First-principles data

- Zr3Ta2N4 (P63/mmc): r²SCAN total magnetic moment per atom 0.00 μB/atom
- Mn2FeCo (I4/mmm), (100) surface, 5.2 Å film: GGA-PBEsol (remark: doubtful) total magnetic moment per atom 0.83 μB/atom
- L10 NiFe (P4/mmm), +2.4% shear strain between [001] and [100]: MS1 total magnetic moment per atom 1.71 μB/atom [experimental value: unstrained Fe0.5Ni0.5 (alloy, Fm-3m): saturation moment per atom = 1.65 μB (magnetisation)]
- SbO(PO4) (C2/c): r²SCAN total magnetic moment per atom 0.00 μB/atom
- ErRu2H5 (Cmmm): r²SCAN (remark: 4f moments left out; the magnetic order is undecided) total magnetic moment per atom 0.11 μB/atom
- AlTi3N4 (Pm-3m): r²SCAN total magnetic moment per atom 0.00 μB/atom
- GdY3Ga4O12 (Pm): r²SCAN total magnetic moment per atom 0.35 μB/atom
- AlB2-type VB2 (P6/mmm): vdW-DF2 total magnetic moment per atom 0.00 μB/atom
- VCuAu2 (P4/mmm): r²SCAN total magnetic moment per atom 0.00 μB/atom
- Cu2ZrSe2S (C2/m): r²SCAN total magnetic moment per atom 0.00 μB/atom
- Ti2PtCu (I4/mmm): r²SCAN total magnetic moment per atom 0.00 μB/atom
- Li6Pd5As (C2/m): r²SCAN total magnetic moment per atom 0.00 μB/atom
- CrSb2O7 (C2/c): r2SCAN+U+rVV10 (remark: the magnetic order is undecided) total magnetic moment per atom 0.20 μB/atom
- CrNi6Sb (P4/mmm): r²SCAN total magnetic moment per atom 0.36 μB/atom
- chalcopyrite cadmium germanium phosphide (I-42d): HSE total magnetic moment per atom 0.00 μB/atom
- TlBaF5 (Pnma): r2SCAN+rVV10 total magnetic moment per atom 0.00 μB/atom
- TlReO3 (Cmcm): r²SCAN total magnetic moment per atom 0.00 μB/atom
- Cu(IO3)2 (copper(II) iodate) (P21): r²SCAN total magnetic moment per atom 0.00 μB/atom
- MgCoSn (Pnma): r²SCAN total magnetic moment per atom 0.00 μB/atom
- KBa7Sc4Nb4O24 (P-43m): GGA-PBEsol total magnetic moment per atom 0.00 μB/atom
- Tl2O (R-3m): r2SCAN+rVV10 total magnetic moment per atom 0.00 μB/atom
- VInO2 (R-3m): PBEsol+SOC total magnetic moment per atom 0.44 μB/atom
- ZrCrSi4C6 (Pmm2), -3% axial strain along [001] at fixed cross-section: r2SCAN-L total magnetic moment per atom 0.14 μB/atom
- ordered Mg0.125Cd0.875BeSi2As4 (I-4): r2SCANh total magnetic moment per atom 0.00 μB/atom